Within r2SCAN+rVV10, Ga₂GePo in I-42d is found to have a distance to the convex hull of 6 meV/atom, an E_coh of 3.26 eV atom⁻¹, a DOS at EF of 0.001 per eV per atom, a Sommerfeld parameter γ from the bare DOS at EF of 0.012 mJ/(mol K²), a ρ of 6.36 g cm⁻³ and a ΔEf with SOC of -0.073 eV atom⁻¹. Within DFT-r2SCAN, amorphous W50B40N10 (remark: a learned potential made the glass) is found to have an electronic density of states at the Fermi energy of 0.35 per eV per atom and a bare linear-in-T coefficient of the electronic specific heat of 1.01 ×10⁻⁴ k_B/K per atom. Within PBEsol+DMFT, VNi2S6 in C2/m is found to have a linear specific heat coefficient γ of 22.338 mJ/(mol K²). Within r2SCAN, harmonic, at constant volume, titanium dioxide (TiO2) in P-1 is found to have a lattice specific heat at 298 K in the harmonic approximation (r2SCAN) of 54.9 J/(mol K). In the lab, TiO2 (rutile, P42/mnm) shows a heat capacity of 55.02 J/(mol K) (298 K). Within DFT-r2SCAN, NiRh6Pt5 in Immm is found to have a distance to the convex hull of 29 meV/atom, an E_coh of 5.50 eV atom⁻¹, a DOS at EF of 1.38 per eV per atom, a Sommerfeld parameter γ from the bare DOS at EF of 39.0 mJ/(mol K²), a ρ of 16.08 g cm⁻³ and a ΔEf with SOC of -0.028 eV atom⁻¹. Within DFT-r2SCAN, ZrFeP in Pnma is found to have a distance to the convex hull of 22 meV/atom, an E_coh of 5.60 eV atom⁻¹, a DOS at EF of 0.41 per eV per atom, a Sommerfeld parameter γ from the bare DOS at EF of 2.91 mJ/(mol K²) and a ρ of 6.77 g cm⁻³. Within DFT-r2SCAN, AcPu2N4 in Fd-3m is found to have a distance to the convex hull of 1 meV/atom, an E_coh of 5.55 eV atom⁻¹, a DOS at EF of 0.23 per eV per atom, a Sommerfeld parameter γ from the bare DOS at EF of 3.78 mJ/(mol K²), a ρ of 10.34 g cm⁻³ and a ΔEf with SOC of -1.443 eV atom⁻¹. Within DFT-r2SCAN, SrMg₃Zn₂ in C2/m is found to have a distance to the convex hull of 19 meV/atom, an E_coh of 1.78 eV atom⁻¹, a DOS at EF of 0.54 per eV per atom, a Sommerfeld parameter γ from the bare DOS at EF of 7.68 mJ/(mol K²) and a ρ of 3.34 g cm⁻³. indium(III) selenide (In2Se3) in R-3c was studied in r2SCAN+rVV10, where its phonon entropy at 50 K equals 31.0 J/(mol K), its phonon entropy at 100 K equals 82.0 J/(mol K), its phonon entropy at 200 K equals 155.0 J/(mol K), its phonon entropy at 298 K equals 202.5 J/(mol K), its phonon entropy at 600 K equals 288.0 J/(mol K) and its phonon entropy at 1000 K equals 351.0 J/(mol K). As measured, In2Se3 (α) has a standard entropy of 203.1 J/(mol K) (298.15 K, recommended mean of two calorimetric values). Within DFT-r2SCAN, TaGa₂Al in I-4m2 is found to have a distance to the convex hull of 0.0 meV/atom, an E_coh of 4.60 eV atom⁻¹, a DOS at EF of 0.14 per eV per atom, a Sommerfeld parameter γ from the bare DOS at EF of 1.28 mJ/(mol K²), a ρ of 9.28 g cm⁻³ and a ΔEf with SOC of -0.288 eV atom⁻¹. Within DFT-r2SCAN, doubly substituted Cu₃Sn (Cu → Pt at 6 of 30 Cu sites, Sn → Sb at 1 of 10 Sn sites) (remark: it fails the test of stability) is found to have a volume change vs. the unreacted elements of -9.47 %, a formation enthalpy ΔHf of -0.125 eV/atom and an energy above competing phases of 0.101 eV/atom. Within r2SCAN, harmonic, RbTe₂O₆ in C2/m is found to have an upper-to-lower edge frequency ratio of the lowest phonon band gap (r2SCAN, 1 if no gap) of 1.04, a r2SCAN zero-point vibrational energy of 62.9 meV/atom and a harmonic vibrational entropy at 298 K from r2SCAN of 207.9 J/(mol K). Within DFT-r2SCAN, NdMn₂Si₂ in I4/mmm is found to have a distance to the convex hull of 0.0 meV/atom, a DOS at EF of 0.63 per eV per atom, a Sommerfeld parameter γ from the bare DOS at EF of 7.45 mJ/(mol K²), a ρ of 5.80 g cm⁻³ and a net moment of the non-4f electrons of 0.00 μB per formula unit. La3GaP4 in P21/m was studied in PET-MAD, harmonic, on a structure that the potential relaxed and DFT didn't, where its edge ratio ν_high/ν_low of the lowest-lying vibrational band gap predicted by an ML potential (1 for a gapless spectrum) equals 1.03, its vibrational zero-point energy calculated with a machine learning force field equals 31.6 meV/atom and its S_vib (298 K, MLIP) equals 272.0 J/(mol K). Within r2SCAN+U, CuCoGaO₄ in Imma is found to have a phonon entropy at 50 K of 4.2 J/(mol K), a phonon entropy at 100 K of 22.4 J/(mol K), a phonon entropy at 200 K of 72.8 J/(mol K), a phonon entropy at 298 K of 120.4 J/(mol K), a phonon entropy at 600 K of 225.4 J/(mol K) and a phonon entropy at 1000 K of 310.8 J/(mol K). Within PBEsol+DMFT, Fe2NiPdTe8 in C2/m is found to have a linear specific heat coefficient γ of 37.03 mJ/(mol K²). Within PBEsol+DMFT, B2 rhodium aluminide (RhAl) is found to have a linear specific heat coefficient γ of 1.178 mJ/(mol K²). Within PBEsol+DMFT, ScCrC₂ in P4/nmm is found to have a linear specific heat coefficient γ of 6.760 mJ/(mol K²). Sr₂Mg₃In₂ in C2/m was studied in DFT-r2SCAN, where its distance to the convex hull equals 49 meV/atom, its E_coh equals 2.25 eV atom⁻¹, its DOS at EF equals 0.50 per eV per atom, its Sommerfeld parameter γ from the bare DOS at EF equals 8.19 mJ/(mol K²) and its ρ equals 3.81 g cm⁻³. FeNi₁₅Cu₄ in P4/mmm was studied in DFT-r2SCAN, where its distance to the convex hull equals 43 meV/atom, its E_coh equals 4.49 eV atom⁻¹, its DOS at EF equals 0.73 per eV per atom, its Sommerfeld parameter γ from the bare DOS at EF equals 34.6 mJ/(mol K²) and its ρ equals 9.21 g cm⁻³. Pu5Si3 in I4/mcm was studied in DFT-r2SCAN, where its distance to the convex hull equals 0.0 meV/atom, its E_coh equals 4.37 eV atom⁻¹, its DOS at EF equals 1.06 per eV per atom, its Sommerfeld parameter γ from the bare DOS at EF equals 20.00 mJ/(mol K²), its ρ equals 11.61 g cm⁻³ and its ΔEf with SOC equals -0.577 eV atom⁻¹. When it is measured, the density is 11.98 g/cm³ (tetragonal) and the formation enthalpy is -416 kJ/mol (polycrystal, 298 K, exchange reactions). SrYSnSb3 in P-3m1 was studied in PET-MAD, harmonic, on a structure that the potential relaxed and DFT didn't, where its edge ratio ν_high/ν_low of the lowest-lying vibrational band gap predicted by an ML potential (1 for a gapless spectrum) equals 1, its vibrational zero-point energy calculated with a machine learning force field equals 19.7 meV/atom and its S_vib (298 K, MLIP) equals 264.6 J/(mol K). Within DFT-r2SCAN, Pd₂CuIn in Pmmn is found to have a distance to the convex hull of 16 meV/atom, an E_coh of 4.05 eV atom⁻¹, a DOS at EF of 0.29 per eV per atom, a Sommerfeld parameter γ from the bare DOS at EF of 2.72 mJ/(mol K²) and a ρ of 10.65 g cm⁻³. NiMnSnSe3 in P21/m was studied in r2SCAN+rVV10, where its distance to the convex hull equals 98 meV/atom, its E_coh equals 3.82 eV atom⁻¹, its DOS at EF equals 0.35 per eV per atom, its Sommerfeld parameter γ from the bare DOS at EF equals 4.98 mJ/(mol K²), its ρ equals 5.94 g cm⁻³ and its ΔEf with SOC equals -0.488 eV atom⁻¹. Within r2SCAN+U, Ba₂YMoO₆ in P-1 is found to have a phonon entropy at 50 K of 24 J/(mol K), a phonon entropy at 100 K of 80 J/(mol K), a phonon entropy at 200 K of 182 J/(mol K), a phonon entropy at 298 K of 259 J/(mol K), a phonon entropy at 600 K of 416 J/(mol K) and a phonon entropy at 1000 K of 540 J/(mol K). BaRhAuSb₂ in P4/nmm was studied in r2SCAN+rVV10, where its distance to the convex hull equals 71 meV/atom, its E_coh equals 4.27 eV atom⁻¹, its DOS at EF equals 0.41 per eV per atom, its Sommerfeld parameter γ from the bare DOS at EF equals 4.80 mJ/(mol K²), its ρ equals 9.31 g cm⁻³ and its ΔEf with SOC equals -0.775 eV atom⁻¹. Within DFT-r2SCAN, Sc₂NiGe₂ in C2/m is found to have a distance to the convex hull of 13 meV/atom, an E_coh of 4.95 eV atom⁻¹, a DOS at EF of 0.49 per eV per atom, a Sommerfeld parameter γ from the bare DOS at EF of 5.80 mJ/(mol K²) and a ρ of 5.75 g cm⁻³. Within DFT-r2SCAN, Rh₂IrAl in I4/mmm is found to have a distance to the convex hull of 90 meV/atom, an E_coh of 5.91 eV atom⁻¹, a DOS at EF of 0.46 per eV per atom, a Sommerfeld parameter γ from the bare DOS at EF of 4.36 mJ/(mol K²), a ρ of 12.82 g cm⁻³ and a ΔEf with SOC of -0.512 eV atom⁻¹. Within DFT-r2SCAN, Sc₃Se₂S₂ in C2/m is found to have a distance to the convex hull of 3 meV/atom, an E_coh of 5.39 eV atom⁻¹, a DOS at EF of 0.29 per eV per atom, a Sommerfeld parameter γ from the bare DOS at EF of 4.76 mJ/(mol K²) and a ρ of 3.98 g cm⁻³. VCrMn in I4mm was studied in DFT-r2SCAN, where its distance to the convex hull equals 33 meV/atom, its E_coh equals 3.91 eV atom⁻¹, its DOS at EF equals 0.25 per eV per atom, its Sommerfeld parameter γ from the bare DOS at EF equals 1.74 mJ/(mol K²) and its ρ equals 6.55 g cm⁻³. SnSbSe₃ in P2₁/m was studied in r2SCAN+rVV10, where its constant-volume heat capacity at 50 K equals 63.5 J/(mol K), its constant-volume heat capacity at 100 K equals 101.5 J/(mol K), its constant-volume heat capacity at 200 K equals 118.0 J/(mol K), its constant-volume heat capacity at 298 K equals 121.5 J/(mol K), its constant-volume heat capacity at 600 K equals 124.0 J/(mol K) and its constant-volume heat capacity at 1000 K equals 124.5 J/(mol K). LaCo₂Sb₂ in Fmmm was studied in PBEsol+DMFT, where its linear specific heat coefficient γ equals 44.795 mJ/(mol K²).